* LuBS$_{3}$ [No. 167]: PET-OMAD-S (machine-learned potential) lowest q = 0 optical phonon frequency ν$_{opt}$ (minus sign if imaginary) 20.78 cm-1
* V$_{10}$Ge$_{3}$Si$_{3}$ [No. 189]: MS2 calculated E$_{gap}$ 0.00 eV
* Pd$_{2}$MgLi$_{3}$Si$_{2}$ [No. 115]: r2SCAN meta-GGA V/N 13.6 Å3/atom
* rubidium hexaiodotellurate (Rb$_{2}$TeI$_{6}$) [No. 225]: r2SCAN+rVV10 V/N 43.1 Å3/atom
* ZrHfS$_{4}$ [No. 10]: DFT-LDA calculated largest gap near E$_{F}$ 0.789 eV, calculated E$_{gap}$ (HOMO-LUMO) 0.789 eV
* AlB2-type NbB2 [P6/mmm], +1% uniaxial strain along [0001], other dimensions held: r2SCAN meta-GGA lowest q = 0 optical phonon frequency ν$_{opt}$ (minus sign if imaginary) 415.6 cm-1, phonon-induced electrical resistivity parallel to the basal plane at room temperature 10.46 uOhm cm, phonon-limited electrical resistivity ρ$_{c}$ at room temperature 10.71 uOhm cm, electron-phonon coupling constant λ 0.839, electron mean free path λ (300 K) 6.177 nm [experiment: unstrained NbB2 (P6/mmm): resistivity = 32 μΩ cm (300 K), resistivity = 12 μΩ cm (298 K, probably sintered sample), electron–phonon coupling constant = 0.36 (polycrystal, by McMillan's formula, McMillan formula from calorimetric Tc and Debye temperature)]
* VO2F [P4/mmm], on the lattice of NbO2F: DFT-LDA electronic density of states near the Fermi level (within about 0.2 eV) 0.391 states/eV per atom, mean carrier speed at the Fermi energy 2.627 10⁵ m/s, maximum local spin moment 0.002 Bohr magnetons
* V7O15 [P1]: r2SCAN+U calculated E$_{gap}$ 0.83 eV
* Tl$_{2}$Ag$_{2}$AsCl [No. 31]: SevenNet-0 (machine-learned potential) bulk modulus B 24 GPa
* NiAs-type chromium monotelluride, -3% biaxial strain in the (0001) plane: HSEsol calculated E$_{gap}$ 0.00 eV [experiment: unstrained CrTe (B8_1 (NiAs type), P63/mmc): band gap = 0 eV (metallic, no gap)]
* WTaSi$_{4}$ [No. 12]: r2SCAN meta-GGA magnetic moment 0.00 Bohr magnetons per atom
* Sn$_{2}$Ba$_{3}$ [No. 96], -1% uniaxial strain along [001]: PBE+D3(BJ) directionally averaged hole effective mass (harmonic mean) 0.780 m_0
* Ir$_{3}$BaB$_{2}$ [No. 191]: GGA-PBE mass per unit volume 14.10 g/cc, energy relative to the most stable decomposition products 59 meV atom⁻¹, cohesion energy 6.43 eV atom⁻¹, N(E$_{F}$) 0.21 per eV per atom
* BiLu$_{3}$O$_{3}$ [No. 44]: r2SCAN meta-GGA V/N 18.7 Å3/atom
* MoSe2, sheet, two layers, turned 180°, Se over Mo: r2SCAN meta-GGA E$_{vac}$ − E$_{CBM}$ 4.02 eV
* Al$_{2}$SbP [No. 156]: GGA-PBE ΔH$_{f}$ -0.31 eV atom⁻¹